Simulation summary

Crystal, Space group, System, Functional, Remark, Result, observed
AsSb2Sn3, No. 139, -, r²SCAN+rVV10, -, ρλ figure of merit along the worst transport axis 11.8 ×10⁻¹⁶ Ω m², -
GaAl4Sb5, Imm2, -, r²SCAN with spin–orbit coupling, -, r2SCAN-calculated gap including spin-orbit effects 1.09 eV, "Al0.8Ga0.2Sb (alloy, F-43m): band gap 1.49 eV (300 K, cast ingot, p-type 8.6e17 to 2.8e18 cm-3, optical)"
Y2Ir3CuGe4, P-4m2, -, r²SCAN, -, EFG Vzz (Y) 4.04 ×10²¹ V/m²; electric field gradient asymmetry η at the yttrium nucleus 0.47; EFG Vzz (Cu) 3.47 ×10²¹ V/m²; electric field gradient asymmetry η at the copper nucleus 0.00; Cu quadrupolar coupling constant CQ (absolute value) 18.5 MHz; highest Cu NQR frequency 9.23 MHz, -
NbTaTi2, No. 63, -, r²SCAN, -, real part of the dielectric function at 633 nm -3.7; absorptive part ε2 of the complex permittivity for 633 nm light 14, -
BaGaGePbPt, No. 39, -, LDA, -, DOS near EF (about ±0.4 eV) 0.397 states/eV per atom, -
B6Sc2Ti, No. 191, -, r²SCAN, -, enthalpy of formation -0.96 eV atom⁻¹, -
S2V5, No. 139, -, LDA, -, DOS near EF (about ±0.2 eV) 0.826 states/eV per atom, -
"amorphous arsenic-tellurium-selenium (24 at.% As, 8 at.% Te and 68 at.% Se)", -, -, r²SCAN+rVV10, a learned potential made the glass; this method failed its lab check; its conductivities tend to be low, Allen–Feldman κ at 600 K 0.146 W m-1 K-1, -
Co9MnNb2, No. 123, -, r²SCAN, -, theoretical E_gap 0.00 eV, -
CuInSTe, No. 9, "neutral Cu vacancy (V_Cu), Cu-rich chemical potentials", r²SCAN+rVV10, -, E_f (unrelaxed) 0.57 eV, -
NiP2TeO8, P-1, -, r²SCAN+U, -, Ni-site μ_spin magnitude (incl. SOC) 1.68 Bohr magnetons, -
Ba3Cl2IP3Sr3, No. 8, -, GGA-PBEsol, -, lowest q = 0 optical phonon frequency ν_opt (minus sign if imaginary) 58.69 cm^-1, -
hafnium dioxide, No. 29, vacancy–Sc defect pair (V_O–Sc_Hf), HSE, shallow levels aren't counted, highest charge state in which the defect is stable 2 e; lowest charge at which the defect is stable -3 e, -
"cubic YZn(110)/hexagonal Y5Si3(10-10) stack, coincidence cell 2", -, -, r²SCAN+rVV10, -, ideal work of separation 2.43 J m-2; shortest film–substrate distance 2.66 Å; ΔΦ (film relative to the substrate) 0.738 eV, -
stibnite-type bismuth trisulfide, -, [010]–[100] shear strain: +1.2%, rVV10, -, lowest q = 0 optical phonon frequency ν_opt (minus sign if imaginary) 16.66 cm^-1, -
N5UZr4, No. 87, -, r²SCAN, -, ωp 3.30 eV; Fermi velocity vF (rms) 3.62 ×10⁵ m/s; electrical resistivity times electron MFP 18.2 ×10⁻¹⁶ Ω m²; min. plasma freq. 2.88 eV; largest principal value of ωp 4.01 eV; ρλ product along the best axis 12.5 ×10⁻¹⁶ Ω m², -
Sn10Y11(110) surface, No. 139, terminated by 2 Sn over YSn2, r²SCAN, -, electron work function 3.99 eV, -
Al2CTe, I-42d, interstitial P, "the study of a defect (r²SCAN, against HSE06's band edges)", -, ΔEf of the defect at midgap under optimal growth conditions for its formation 3.92 eV; midgap interstitial formation energy E_form relative to the elemental phase 2.81 eV, -
C4H2N5O6Rb, No. 7, -, r²SCAN+rVV10, -, enthalpy of formation -0.43 eV atom⁻¹, -
diantimony pentoxide, No. 15, -, r²SCAN with spin–orbit coupling, "The undoped crystal's own electrons and holes change the coefficient by 10 μV/K or more up to 10¹⁸ per cm³ at 900 K, and the second set's often at heavier doping and lower temperature too. Those values hang on the gap, and on giving electrons and holes the same relaxation time. r2SCAN usually makes a gap too narrow. HSE06 gives these bands a gap of 2.34 eV", electrical conductivity per relaxation time σ/τ of the undoped material at 900 K 0.0040 ×10¹⁸ per Ω m s, -
BaO6PdRh, No. 149, calculated at 300 K, r²SCAN, -, "phonon thermal conductivity in the a direction inside one 100 nm grain 5.7 W m-1 K-1; lattice thermal conductivity along the b axis within a single 100 nm grain 5.7 W m-1 K-1; single-grain lattice thermal conductivity κl (c axis, 100 nm grain) 2.2 W m-1 K-1", -
chlorine monofluoride, No. 14, under an applied pressure of 3 GPa, r²SCAN+D3(BJ), -, lowest q = 0 optical phonon frequency ν_opt (minus sign if imaginary) 78.97 cm^-1, -
PdPt3Zn7, No. 63, -, r²SCAN, -, width of the hyperbolic region 0.00 eV; absorptive part ε2 of the interband dielectric function averaged from 800 to 2500 nm 45, -
HgI6In2Na2, No. 2, -, r²SCAN+rVV10, -, theoretical E_gap 2.03 eV, -
Ge2HfNi2V, No. 25, periodic 1/1 multilayer, OFR2, doubtful: it includes the strain energy of another functional's geometry, enthalpy of formation -0.41 eV atom⁻¹, -
Al3N4Sc, No. 8, -, HSE, -, theoretical E_gap 5.03 eV, -
Ge2Se3S, Cm, -, r²SCAN+rVV10 and r²SCAN, -, dimensionless Fröhlich coupling strength for electrons 0.543; Eb (electron polaron) 19 meV; effective mass of the electron polaron 0.56 mₑ; Fröhlich coupling constant α for holes 0.961; Eb (hole polaron) 34 meV; m_pol (holes) 1.9 mₑ, -
body-centered cubic barium metal, -, -, LDA, -, volume per atom 54.1 Å³/atom, "volume 63.44 Å³/atom (300 K, diffraction)"
Rh13Ru3, No. 38, -, r²SCAN, -, elongation of the Wulff polyhedron 1; particle flatness (Wulff model) 1; area-averaged γ of the equilibrium crystal shape (ECS) 2.51 J m-2; energy of formation of a 5 nm nanocrystal 0.288 eV atom⁻¹; sphericity of the Wulff shape 0.94, -
F6GaLiSn, No. 149, -, GGA-PBEsol, -, hole eff. mass (directional harmonic avg.) 1.024 mₑ; GH 23.03 GPa; polycrystalline Young's modulus (Hill) 61.55 GPa; elastic stiffness constant C11 93.03 GPa; elastic stiffness constant C12 46.37 GPa, -
ZrSeS, Cm, -, optB88-vdW, doubtful: it includes the strain energy of another functional's geometry, enthalpy of formation -1.58 eV atom⁻¹, -
B2Mn3Zr, No. 191, -, r²SCAN, -, Zr 4d PDOS at EF (states/eV/Zr atom) 0.45; Mn 3d PDOS at EF (states/eV/Mn atom) 0.59; B 2p PDOS at EF (states/eV/B atom) 0.083, -